Computed values

SrCO3 (strontium carbonate) in R32 by r²SCAN => average volume per atom 14.5 Å³/atom; vs experiment: SrCO3 (Pnma): volume 12.84 Å³/atom (diffraction)
delafossite silver aluminate in R-3m by r²SCAN => average volume per atom 11.0 Å³/atom; vs experiment: AgAlO2 (P63/mmc): volume 11.09 Å³/atom (diffraction)
Mn7SiO12 in P4_2/nmc by r2SCAN+U => average volume per atom 10.5 Å³/atom; vs experiment: Mn7SiO12 (I41/acd): volume 10.19 Å³/atom (diffraction)
La2ReO5 in I4/m by PBE => average volume per atom 15.3 Å³/atom
Ta5C3S4 in P3m1 by PBE => average volume per atom 16.8 Å³/atom
Ni2In3 in P-3m1 by r²SCAN => average volume per atom 17.6 Å³/atom; vs experiment: volume 17.65 Å³/atom (diffraction)
CaHSeI in Pnma by r2SCAN+rVV10 => average volume per atom 28.4 Å³/atom
KYS2 in R-3m by PET-OMat-S (machine-learned potential) => average volume per atom 26.2 Å³/atom; vs experiment: volume 25.54 Å³/atom (293 K, diffraction)
GaAl2BN4 in I-42m, +0.8% biaxial strain in the (100) plane by PET-MAD-S 1.6+D3(BJ) (machine-learned potential) => average volume per atom 9.3 Å³/atom
RhPtBi4 in Cm by r²SCAN => average volume per atom 26.1 Å³/atom
Ca2SnO4 in Pbam by r2SCAN+rVV10 => average volume per atom 12.9 Å³/atom; vs experiment: volume 13.02 Å³/atom (diffraction)
NbRuRhAl in P4mm by r²SCAN => average volume per atom 14.5 Å³/atom